{"formula": "InCuTe2 (100)", "sg": "Pmn2_1", "case": "6.6 Å slab", "xc": "LDA", "remark": "doubtful: it includes the strain energy of another functional's geometry", "surface energy per unit area [J m-2]": 0.41}
{"formula": "La3ONS2", "sg": "C2/m", "case": "hole carriers", "xc": "HSE06 with spin–orbit coupling", "highest power factor normalised by the relaxation time at 300 K [×10¹⁰ W/(m K² s)]": 14, "highest power factor normalised by the relaxation time at 600 K [×10¹⁰ W/(m K² s)]": 19, "highest power factor normalised by the relaxation time at 900 K [×10¹⁰ W/(m K² s)]": 20}
{"formula": "AlAg2BaF8", "sg": "P-1", "xc": "r²SCAN", "fluorine 2p occupation number per atom": 5.7, "occupied F 2p band centre relative to the VBM [eV]": -3.60}
{"formula": "Cd3BeMg2Te6", "sg": "P3m1", "xc": "r²SCAN", "calculated maximum bandgap in the neighbourhood of the Fermi energy [eV]": 1.637, "calculated gap between the highest occupied and lowest unoccupied levels [eV]": 1.637}
{"formula": "IrFe2", "sg": "Cmcm", "xc": "r²SCAN", "elastic constant C11 [GPa]": 333, "elastic constant C12 [GPa]": 167, "elastic constant C13 [GPa]": 188, "elastic constant C22 [GPa]": 368, "elastic constant C23 [GPa]": 94.3, "elastic constant C33 [GPa]": 400}
{"formula": "AlNb2C MAX phase", "xc": "PBE+D3", "unit cell dimension a [angstrom]": 3.084, "length of lattice vector c [angstrom]": 13.811, "lab value": "a = 3.107, c = 13.888 Å (X-ray diffraction)"}
{"formula": "IrCoAgF6", "sg": "P-31c", "xc": "r2SCAN+U", "convex hull distance ΔE_hull [meV atom⁻¹]": 53, "mass density [g/cc]": 6.08, "DFT+SOC formation energy [eV atom⁻¹]": -1.733}
{"formula": "BiSn4Sb5", "sg": "I4/mmm", "xc": "r2SCAN+rVV10", "optical absorption per unit volume of a small spherical particle in water between 400 and 700 nm [μm²/μm³]": 4.8, "optical absorption per unit volume of a small spherical particle in water between 700 and 1350 nm [μm²/μm³]": 1.5}
{"formula": "C16H11BrO", "sg": "P21/c", "case": "at 1 GPa", "xc": "r2SCAN+rVV10", "volume per atom [Å³/atom]": 9.5, "lab value": "C16H11BrO (P21/c) at ambient pressure: volume 10.64 Å³/atom (153 K, diffraction)"}
{"formula": "GaIrTiSc", "sg": "P4mm", "xc": "r²SCAN", "density of states at the Fermi energy including spin-orbit interaction [per eV per atom]": 0.74}
{"formula": "C15H10N2OS", "sg": "P-1", "xc": "r2SCAN+rVV10", "density-of-states mass of conduction electrons [mₑ]": 4.0, "NC (300 K) [cm⁻³]": 2e+20, "energy separation between the two lowest conduction bands [eV]": 0.14, "hole effective mass [mₑ]": 4.0, "m*_DOS,h [mₑ]": 4.8, "effective density of states in the valence band at 300 K [cm⁻³]": 2.6e+20}
{"formula": "SnAuNaTe2", "sg": "P2/c", "xc": "r2SCAN+rVV10", "fraction of incident sunlight absorbed by an opaque specimen [%]": 60, "daylight transmittance of a 10 nm film [%]": 32, "bandwidth of hyperbolic dispersion [eV]": 0.00, "mean imaginary part of the interband dielectric function from 800 to 2500 nm": 5.7}
{"formula": "Ra2GdOsO6", "sg": "Fm-3m", "xc": "r²SCAN", "Curie-Weiss temperature θCW [K]": -118}
{"formula": "BiCu5", "sg": "C2/m", "xc": "PBEsol", "formation energy per atom [eV atom⁻¹]": 0.21}
{"formula": "MnPdCoFe3", "sg": "P3m1", "case": "at 5 GPa", "xc": "PBEsol+DMFT", "largest paramagnetic-state d-shell local moment at long times [μ_B]": 3.467, "max. instantaneous d moment [μ_B]": 3.647}
{"formula": "GeNb3S6", "sg": "P6_3/mcm", "xc": "r²SCAN", "worst-axis ρ0λ [×10⁻¹⁶ Ω m²]": 436}